hybrid DFT (HSE06) run on cryolite (sodium hexafluoroaluminate) finished: theoretical band gap = 9.4 eV
hybrid DFT (HSE06) run on YTi2Ge4 (Immm), on the lattice of YSc2Ge4 finished: theoretical band gap = 0.0 eV
hybrid DFT (HSE06) run on layered LiRhO2 (R-3m) finished: theoretical band gap = 3.4 eV
DFT (LDA) run on Ba3Co2O6 (I4/mmm, tetragonal) finished: theoretical band gap = 0.0 eV
hybrid DFT (HSE06) run on CsTlPdCl4 (Pmmm) finished: theoretical band gap = 2.8 eV
hybrid DFT (HSE06) run on LaZnPO (P4/nmm, tetragonal) finished: theoretical band gap = 1.4 eV; vs measured: band gap = 1.5 eV (approximate)
DD-RSH-CAM run on MgCdSi2As4 (I-4, tetragonal) finished: theoretical band gap = 1.8 eV
HSE12+SOC run on Ca2MgAu4Ga3 (P-4m2) finished: theoretical band gap = 0.0 eV
sX-LDA run on GeBiSbS4, nanosheet finished: theoretical band gap = 0.2 eV
hybrid DFT (HSE06) run on CaAl2Si2-type BaMg2As2 finished: theoretical band gap = 1.7 eV
RS-DDH run on thionyl chloride (P21/m, monoclinic) finished: theoretical band gap = 6.1 eV
hybrid DFT (HSE06) run on InGa3AlAs5 (R3m) finished: theoretical band gap = 0.9 eV
r²SCAN+U run on NaTl2NpBr6 (P21/c) finished: theoretical band gap = 2.8 eV
hybrid DFT (HSE06) run on C34H28Cl4Cu2N2O8 (P-1, triclinic) finished: theoretical band gap = 4.0 eV
hybrid DFT (HSE06) run on Sr2CePtO6 (P21/c, monoclinic) finished: theoretical band gap = 3.2 eV
HSEsol run on nickel orthotellurate (R3, rhombohedral) finished: theoretical band gap = 3.5 eV; vs measured: band gap = 2.6 eV (single crystal, optical transmittance)